| Crystal | Symmetry | System | Functional | Remark | Result | experiment |
|---|---|---|---|---|---|---|
| Na$_{2}$Ti$_{2}$Si$_{2}$O$_{9}$ | No. 60 | - | DFT (r2SCAN) | - | average volume per atom 11.0 A^3/atom | volume = 11.01 Å³/atom (diffraction) |
| Na$_{2}$MgSn | No. 194 | temperature: 600, bands: hse06, carriers: holes, doping: 19 | phonons at Γ and the response to a field (r²SCAN) | - | static dielectric constant used in AMSET 20.2; effective phonon energy for polar optical scattering 21 meV | - |
| Nb$_{2}$SiSTe | No. 156 | - | HSE06+D3(BJ) | - | calculated band gap E$_{g}$ 0.00 eV | - |
| Zn$_{7}$Se$_{6}$Te | No. 160 | - | DFT-PBEsol | without LO-TO splitting | highest phonon wavenumber at q = 0 (without LO–TO splitting) 242 1/cm | - |
| Ca$_{2}$MgSi$_{3}$ | No. 166 | - | DFT-PBEsol | - | calculated band gap E$_{g}$ 0.00 eV | - |
| HfRh$_{4}$Ga$_{3}$ | No. 123 | - | DFT (r2SCAN) | - | ε$_{1}$ at 633 nm 9.3; ε″(633 nm) 16 | - |
| YSc$_{2}$Al$_{2}$ | No. 127 | - | DFT (r2SCAN) | - | ε$_{1}$ at 633 nm -3.0; ε″(633 nm) 11 | - |
| YGaCO | R-3m | - | DFT-PBEsol | - | softest optical mode frequency at q = 0 (negative if unstable) 88.10 1/cm; ε$_{∞}$ (isotropic average) 8.350; isotropically averaged refractive index n(λ → ∞) 2.890; double refraction (n$_{e}$ − n$_{o}$) -0.468 | - |
| BaZn$_{2}$Bi$_{2}$ | No. 62 | - | r²SCAN+rVV10 | - | nearest-neighbour bond length d(Zn–Bi) 2.73 angstrom; nearest-neighbour bond length d(Ba–Bi) 3.56 angstrom | - |
| cubic Y2O3 | Ia-3 | Ge on Y's site next to Hf on Y's site | hybrid DFT (HSE06) | - | metastable ε(+/2+) − E$_{v}$ 3.76 eV; metastable E$_{c}$ − ε(+/2+) 1.90 eV; metastable ε(0/+) − E$_{v}$ 2.87 eV; metastable E$_{c}$ − ε(0/+) 2.79 eV | - |
| C$_{3}$H$_{7}$PO$_{2}$ | No. 2 | - | vdW-DF2 | doubtful: it includes the strain energy of another functional's geometry | E$_{form}$ -0.37 eV per atom | - |
| C$_{12}$H$_{32}$O$_{22}$Yb$_{2}$ | No. 2 | - | r²SCAN+rVV10 | - | onset of opposite-spin states below the top of the valence band 0.32 eV; CBM offset between the two spin channels 4.30 eV | - |
| Ti$_{7}$Bi$_{2}$ | No. 189 | - | DFT (r2SCAN) | - | calculated band gap including spin-orbit coupling 0.00 eV | - |
| Cr(100) deposited on SrNbO$_{3}$(010) | - | - | r²SCAN+rVV10 | - | work of separation 3.81 J m⁻²; shortest distance across the interface 1.99 angstrom; work function difference (Cr minus SrNbO$_{3}$) 1.84 eV | - |
| Y$_{6}$In$_{2}$N | No. 225 | - | DFT (r2SCAN) | - | number of interstitial electrons per formula unit 0.66 | - |
| Ba$_{3}$SrCa$_{4}$ | No. 139 | - | DFT (r2SCAN) | - | EFG V$_{zz}$ (Sr) -1.56 ×10²¹ V/m²; quadrupole asymmetry parameter for strontium 0.00; absolute value of the nuclear quadrupole coupling constant of strontium 11.5 MHz; highest zero-field quadrupole resonance frequency of the Sr nuclei 1.92 MHz; quadrupole asymmetry parameter for calcium 0.65 | - |